compound; symmetry; system; method; volume [Å³ per atom]; experimental value
Ba₂PbSiSe₆; No. 5; -; DFT-PBEsol; 30; -
ScRh5Zn4; P4/mmm; -; DFT (r2SCAN); 14; -
NaMnSb; No. 129; -1% uniaxial strain along [100]; DFT (r2SCAN); 26; -
SrLa2Se3; Immm; -; r2SCAN+rVV10; 29; -
AgGa3As2Se2; P-4m2; -; r2SCAN+rVV10; 24; -
GaNbO4; I-4; +1% uniaxial strain along [110]; PET-OMAD-S (machine-learned potential); 25; unstrained GaNbO4 (C2): volume 12.59 Å³/atom (diffraction)
Zn₃CdAl₂P₂N₈; No. 1; -; DFT-PBEsol; 11; -
MnCo2Pb; Fm-3m; -1.5% uniaxial strain along [001]; DFT (r2SCAN); 14; -
GeSiC; No. 44; +3% uniaxial strain along [100]; optB88-vdW; 15; -
Ba₃As₂P₄N₈O₆; No. 2; +2.4% uniaxial strain along [001]; DFT-PBEsol; 14; -
ScAgSSe; No. 8; -3% biaxial strain in the (010) plane; DFT-PBEsol; 19; -
ordered Cd₀.₂₅Zn₀.₇₅Se; No. 115; -0.75% biaxial strain in the (110) plane; DFT-PBEsol; 24; -
Ni₄GaGe₃; No. 11; -; DFT (r2SCAN); 13; -
BaSiSe₃; No. 12; -; r2SCAN+rVV10; 28; -
KCuS; No. 63; -; r2SCAN+rVV10; 26; -
Pd₅Ag₂; No. 15; -; EAM (force field); 15; -